Cu2ZrTeSeS (space group C2/m) / DFT-r2SCAN / static relative permittivity 14.6
tetragonal Y2MnO2Se2 (space group P-4m2) / r2SCAN and HSE06 / static relative permittivity 16.8
monoclinic Ba2YBiO6 (space group C2/m) / DFT-r2SCAN / static relative permittivity 22.9
Rb2KCu3P2 (space group R-3m) / DFT-PBEsol / static relative permittivity 12.8
Li2SO4·H2O (space group P21) / r2SCAN+D4 / static relative permittivity 5.8; vs experiment: static permittivity 5.6 (298 K, epsilon11 component)
triclinic Ag2Co3(P2O7)2 (space group P-1) / r2SCAN+U and HSE06 / static relative permittivity 8.5
Rb2ZnCl4 (space group I4/mmm) / DFT-PBEsol / static relative permittivity 12.0
VO(OH)2 (space group C2/c) / r2SCAN+U+rVV10 and HSE06 / static relative permittivity 8.0
orthorhombic PdCrO4 (space group Cmmm) / r2SCAN+U and HSE06 / static relative permittivity 19.8
orthorhombic CrHPO3·2H2O (space group P2_12_12_1) / r2SCAN+U and HSE06 / static relative permittivity 4.8
Be2CdZnTe4 (space group P3m1) / GAM (remark: doubtful) / static relative permittivity 10.9
MgGa4O7 (space group C2/c) / DFT-PBEsol / static relative permittivity 22.2
bixbyite In2O3 (space group Ia-3), +3% biaxial strain in the (111) plane, other dimensions held / DFT-r2SCAN / static relative permittivity 12.2
cubic ordered Mg0.25Zn0.75S (space group P-43m) / DFT-r2SCAN / static relative permittivity 8.0
rhombohedral CsNO3 (space group R3m) / DFT-PBEsol / static relative permittivity 4.7; vs experiment: CsNO3 (phase not stated): static permittivity 9.4 (single crystal, along a, 298 K, at 500 kHz)
tetragonal SrGaAlTe4 (space group P4/nbm) / DFT-r2SCAN / static relative permittivity 11.2
tetragonal CuAlSiTe4 (space group I-4) / DFT-PBEsol (remark: doubtful) / static relative permittivity 12.5
tetragonal LuTaO4 (space group I4_1/a) / DFT-r2SCAN / static relative permittivity 21.9; vs experiment: LuTaO4 (M'-type fergusonite, P2/a, P2/c): static permittivity 16.2 (ceramic, 300 K, infrared reflectivity fit)
rhombohedral PdIrF6 (space group R-3) / r2SCAN and HSE06 / static relative permittivity 5.3
Ba(C2H2O4)(C2O4)·2H2O (space group C2/c) / r2SCAN and r2SCAN+rVV10 / static relative permittivity 7.1
orthorhombic RbTlF4 (space group Pbcm) / DFT-r2SCAN (remark: has imaginary modes) / static relative permittivity 8.7
orthorhombic MgNb2O6 (space group Pbcn) / r2SCANh / static relative permittivity 21.1; vs experiment: static permittivity 21.4 (ceramic, at microwave frequencies)
KPrTe4 (space group P4/nbm) / r2SCAN and r2SCAN+rVV10 / static relative permittivity 11.7
monoclinic La2TiVS6 (space group P2_1/c) / r2SCAN and PBEsol+U / static relative permittivity 40.3
trigonal ZnO (space group P3m1) / DFT-r2SCAN / static relative permittivity 9.2; vs experiment: ZnO (P63mc): static permittivity 8.8 (298 K)
tetragonal Ba2CuHgO4 (space group P4/mmm) / r2SCAN and HSE06 / static relative permittivity 10.9
monoclinic Y2Si2O7 (space group P2_1/m) / DFT-r2SCAN / static relative permittivity 9.3
AgGaP2Se6 (space group P-31c) / r2SCAN and r2SCAN+rVV10 / static relative permittivity 14.5
MgZn2P2 (space group P-3m1) / DFT-r2SCAN / static relative permittivity 25.5
tetragonal CdAl2S4 (space group I-4), on the lattice of CdAl2Se4 / DFT-r2SCAN / static relative permittivity 8.2
monoclinic Ca3Co2O6 (space group C2/c) / r2SCAN+U and HSE06 / static relative permittivity 17.4
hexagonal SrGaSbO (space group P6_3mc) / DFT-r2SCAN / static relative permittivity 13.3